DFT results

Compound	Space group	System	experiment	Functional	Remark	Result
TiVO4	P21/c	(11-1) surface, ending in O over TiVO2, from the bulk band edges	-	r2SCAN+U	-	VBM depth below vacuum 6.85 eV
GaIn5P4Sb2	C222, no. 21	+0.5% uniaxial strain along [010]	-	SG4	-	softest optical mode frequency at q = 0 (negative if unstable) 39.28 cm⁻¹
LaSiP3	Pna21	-	-	r2SCAN	-	normalized first moment of the occupied P 3p projected density of states about the VBM -2.87 eV
SnMnZnO4(112) slab	P4_122, no. 91	-	-	r2SCAN+U	-	surface energy per unit area 1.14 J/m^2
InAs(111)A/MgTiO3(0001) stack, coincidence cell 2	-	-	-	r2SCAN+rVV10	-	work of separation (WoS) 0.942 J/m^2; shortest nearest-neighbor distance across the interface 2.37 Å; interfacial dipole shift 1.00 eV
CuLa3SiS7	P6_3, no. 173	N_S center, site 6c at 0.12 0.59 0.28	-	r2SCAN with HSE06 band edges	-	0–0 transition energy for electron capture starting from charge state 0 2.02 eV; structural relaxation energy after a defect of charge 0 captures an electron 0.35 eV; ⟨ħω⟩ (e⁻ capture, initial q = 0) 25 meV; Huang–Rhys factor (lower bound) for electron capture in the 0 charge state 14.2; classical barrier for nonradiative electron capture in the 0 charge state 1.99 eV; PL band maximum ħω_max for radiative capture of a CBM electron in charge state 0 1.67 eV
In5CoTm	P4/mmm, no. 123	-	-	r2SCAN	-	plasma frequency 4.45 eV; √⟨v_F²⟩ 7.15 ×10⁵ m/s; ρ_0 × λ 18.6 ×10⁻¹⁶ Ω m²; lowest free-carrier plasma energy 3.59 eV; ħω_p (max) 4.81 eV; ρλ along the most favorable axis 16.1 ×10⁻¹⁶ Ω m²
Al3MnLa	Pm-3m, no. 221	-	-	r2SCAN	-	volume 20.2 Å³/atom
SnSbBS4	P21	-	-	r2SCAN+rVV10	-	elastic tensor component C44 4.2 GPa; elastic tensor component C55 12.0 GPa; elastic tensor component C66 9.6 GPa; elastic tensor component C15 -4.1 GPa; elastic tensor component C25 -0.6 GPa; elastic tensor component C35 3.6 GPa
Li2Te(111)/rhombohedral Al2O3(0001) stack	-	-	-	r2SCAN+rVV10	-	work of separation (WoS) 1.80 J/m^2; shortest nearest-neighbor distance across the interface 2.02 Å; interfacial dipole shift -0.347 eV
Ta3SbS8	P6_3mc, no. 186	-	-	r2SCAN	-	EFG V_zz (Ta) -9.91 ×10²¹ V/m²; EFG asymmetry (Ta) 0.98; Ta NQCC (absolute value) 760 MHz; maximum tantalum nuclear quadrupole resonance (NQR) frequency 146 MHz; EFG V_zz (Sb) -3.20 ×10²¹ V/m²; EFG asymmetry (Sb) 0.00
In4PtIrY2	Amm2, no. 38	-	-	r2SCAN	-	DOS at E_F 0.51 per eV per atom
Nb15Hf	Pm-3m, no. 221	-	-	r2SCAN	-	electron-phonon coupling strength 1.87; partial λ of the lowest three phonon branches relative to λ_tot 26 %; superconducting transition temperature 18 K; anisotropic superconducting transition temperature 19 K; superconducting transition temperature from the McMillan formula 15 K; Allen–Dynes T_c 17 K
IGZO	P2/m, no. 10	F_O-Si_Ga complex, an ordered alloy	-	r2SCAN	-	binding energy E_b for F_O^• + Si_Ga^• → (F_O-Si_Ga)^•• (positive = bound) -0.30 eV
C14H10BrN3O3S	P-1, no. 2	-	-	r2SCAN+rVV10	-	energy above the convex hull 354 meV/atom; E_coh 5.04 eV/atom; ρ_calc 1.80 g/cm³
Au14AgPd	Amm2, no. 38	-	-	r2SCAN	-	DOS at E_F 0.37 per eV per atom
Be2Sn2As3P	C2	Sn vacancy	-	r2SCAN with HSE06 band edges	-	unpaired-spin count for q = +1 1; unpaired-spin count for q = 0 0.00
La4SbTe3	Cmmm, no. 65	-	-	r2SCAN+rVV10	-	interband imaginary permittivity ε″ at 3 eV 5.4; interband imaginary permittivity ε″ at 5 eV 9.4
Ga6ZrSc	P4/mmm, no. 123	-	-	r2SCAN	-	bulk modulus 94 GPa
Pt3S	Cmcm, no. 63	-	-	vdW-DF-cx	-	near-Fermi-level density of states (DOS, window half-width ≈ 0.2 eV) 0.654 states/eV per atom
VTi5C4	C2/m, no. 12	-	-	r2SCAN	-	CIELAB lightness 74; CIELAB a* (+ red, − green) 3; color parameter b* 2; chroma C* 3
α-aluminum oxide	R-3c, no. 167	-	thermal conductivity = 29 W/(m K) (density 3800 kg/m3)	Boltzmann equation in r2SCAN	-	relative coherence contribution to the lattice thermal conductivity at 300 K (BTE, r2SCAN) 1.71 %; anisotropy factor κ_lat(max)/κ_lat(min) at T = 300 K from the BTE with the r2SCAN meta-GGA 1.10; r2SCAN BTE phonon thermal conductivity κ_ph in the direction of poorest heat conduction at 300 K 34.70 W/(m K); r2SCAN Boltzmann-equation mean phonon linewidth relative to frequency at 300 K 0.73 %; BTE-calculated mean phonon thermal conductivity κ_ph at 300 K using the r²SCAN functional 35.88 W/(m K); r²SCAN κ_l,avg at T = 300 K and grain size d = 20 nm 12.7 W/(m K)
MgAs2Te4	R-3m, no. 166	-	-	r2SCAN+rVV10	-	As–Te nearest-neighbor distance 2.82 Å; Mg–Te nearest-neighbor distance 2.93 Å
CdMg5Se6	Cm, no. 8	-	-	optB88-vdW	doubtful: it includes the strain energy of another functional's geometry	E_mix (ref. CdSe and MgSe, both F-43m) 0.778 meV/atom
Y4C3	I-43d	-	-	r2SCAN + SOC	The undoped crystal's own electrons and holes change the coefficient by 10 μV/K or more up to 10¹⁸ per cm³ at 900 K, and the second set's often at heavier doping and lower temperature too. Those values hang on the gap, and on giving electrons and holes the same relaxation time. r2SCAN usually makes a gap too narrow. HSE06 gives these bands a gap of 1.13 eV	S_undoped(600 K) 126 uV/K; S_undoped(900 K) 142 uV/K
CdZnY6N2	Pmma, no. 51	2 + 2 superlattice	-	r2SCAN	-	average distance d_avg from Cd to the 8 nearest atoms 3.172 Å
AlInSr2O5	Cmc2_1, no. 36	at 300 K	-	r2SCAN	-	median group velocity of heat-carrying phonons along the direction of highest thermal conductivity 2.3 km s⁻¹; τ_median of heat carriers along the axis of largest κ 4.4 ps
Zr2AlN	P63/mmc	-	-	r2SCAN	-	4d orbital population per Zr atom (occupied states) 2.8; DOS-weighted average of E − E_F over occupied Zr 4d states -2.67 eV; 3p orbital population per Al atom (occupied states) 2.2; DOS-weighted average of E − E_F over occupied Al 3p states -2.38 eV; 2p orbital population per N atom (occupied states) 4.0; DOS-weighted average of E − E_F over occupied N 2p states -5.25 eV
GaCd2AgSe2S2	Pm, no. 6	-	-	r2SCAN+rVV10	-	ρ_calc 5.18 g/cm³
AgNbP2O8	C2/m, no. 12	electrons as charge carriers	-	r2SCAN + SOC	-	thermoelectric power (TEP) at 600 K with doping of 1e+18 per cubic centimetre -715 uV/K; thermoelectric power (TEP) at 600 K with doping of 1e+19 per cubic centimetre -517 uV/K; thermoelectric power (TEP) at 600 K with doping of 1e+20 per cubic centimetre -321 uV/K; thermoelectric power (TEP) at 600 K with doping of 1e+21 per cubic centimetre -140 uV/K
AuYBaSi3	Fmmm, no. 69	-	-	r2SCAN	-	DOS at E_F 0.48 per eV per atom
Zn2Te3O8	C2/c	-	formation enthalpy = -1722 kJ/mol, or -1.373 eV/atom (powder, 298.15 K, acid-solution calorimetry in 5 N HCl)	r2SCAN+D4	-	heat of formation -1.32 eV/atom